Formula; Symmetry; Case; experiment; Theory; Remark; Result
SrGa₂Bi; P4/mmm, No. 123; in the unit cell of SrSn₂Bi; -; PBEsol; doubtful; mean Fermi velocity 5.910 10⁵ m/s
FrCdSbTe₃; P2₁/m, No. 11; -; -; r2SCAN+rVV10; -; "electrons per atom (filled shells, Cd 4d) 10; band centre from the valence band top (filled shells, Cd 4d) -8.41 eV; electrons per atom (filled shells, Sb 5s) 1.9; band centre from the valence band top (filled shells, Sb 5s) -8.31 eV; electrons per atom (filled shells, Sb 5p) 2.7; electrons per atom (filled shells, Te 5s) 1.9"
BaSnSi2O6; Cmcm; at 300 K; -; r2SCAN; -; "frequency below which heat is carried in 100 nm grains (50%) 71 cm-1; frequency below which heat is carried in 100 nm grains (90%) 456 cm-1"
Ta₃Cr₃C; Fd-3m, No. 227; (100) face, top layer a half layer of Cr₂C₂, then 2 Cr; -; r2SCAN; -; work function 4.5 eV
monoclinic ZrO₂; -; C_O-Ga_Zr pair; -; r2SCAN; "the host may rearrange around C_O–Ga_Zr(+5); C_O–Ga_Zr(+5) may not be converged"; transition level above valence band (+5/+3) 1.35 eV
TiV3Al2C2; P3m1; (0001) surface; -; BEEF-vdW, on RPBE's structures; -; "adsorption energy of H by BEEF-vdW -1.22 eV; adsorption energy of OH by BEEF-vdW -2.86 eV; adsorption energy of H less that of OH by BEEF-vdW 1.63 eV"
RbPdInF6; C2; -; -; r2SCAN; -; calculated band gap 1.6 eV
Ga₄Ge₃O₁₂; P-1, No. 2; -; -; HSE06; -; calculated band gap 4.0 eV
ZrSiS; P4/nmm, No. 129; (001) face; -; PBEsol; -; work function 4.7 eV
Ag₂ZnSnTe₂S₂; Fmm2, No. 42; positive charge carriers (holes); -; r2SCAN with spin–orbit coupling; The undoped crystal's own electrons and holes change the coefficient by 10 μV/K or more up to 10²⁰ per cm³ at 300 K, up to 10²⁰ at 600 K and up to 10²⁰ at 900 K, and the second set's often at heavier doping and lower temperature too. Those values hang on the overlap, and on giving electrons and holes the same relaxation time. r2SCAN can close a real gap. HSE06 gives these bands a gap of 0.24 eV; "highest power factor over relaxation time (300 K) 24 ×10¹⁰ W/(m K² s); highest power factor over relaxation time (600 K) 42 ×10¹⁰ W/(m K² s); highest power factor over relaxation time (900 K) 50 ×10¹⁰ W/(m K² s)"
Zr₂BiP; P6₃/mmc, No. 194; -; -; r2SCAN; -; "interband ε2 (3 eV) 19; interband ε2 (5 eV) 8.6"
CsCrCl₃; C2/c, No. 15; evaluated at temperature T = 300 K; -; r2SCAN+U+rVV10; -; "lattice thermal conductivity 0.80 W/(m K); isotopically pure lattice thermal conductivity 0.81 W/(m K); lattice thermal conductivity in 100 nm grains 0.71 W/(m K); lattice thermal diffusivity 0.56 mm²/s; isochoric heat capacity 1.44 MJ/(m³ K); heat capacity weighted anharmonic linewidth percent of frequency 5.8"
Fe2P-type BaCl₂; -; -; -; r2SCAN+rVV10; -; "rms displacement along one axis at 0 K (Ba) 0.042 Å; rms displacement along one axis at 0 K (Cl) 0.062 Å"
La₂O₂Te; I4/mmm, No. 139; evaluated at temperature T = 300 K; -; r2SCAN; -; "lattice thermal conductivity within one 100 nm grain (a) 7.1 W/(m K); lattice thermal conductivity within one 100 nm grain (b) 7.1 W/(m K); lattice thermal conductivity within one 100 nm grain (c) 2.5 W/(m K)"
AgAu₆Sn₂; C2/m, No. 12; -; -; r2SCAN; -; calculated band gap with spin-orbit coupling 0.00 eV
filled skutterudite PrFe₄As₁₂; -; -; ordered moment = 1.59 μB (filled skutterudite, for Pr, 2 K, in 0.5 T along [001]), saturation moment per atom = 0.1353 μB (filled skutterudite, LaFe4P12 type, single crystal, 2 K, SQUID magnetometry); r2SCAN; "4f moments left out; the magnetic order is undecided"; "largest atomic moment 0.38 μB; magnetisation 0.039 T; size of the spin polarisation at Fermi level 96 %; lead of parallel spins over the best other order 5 meV per magnetic atom"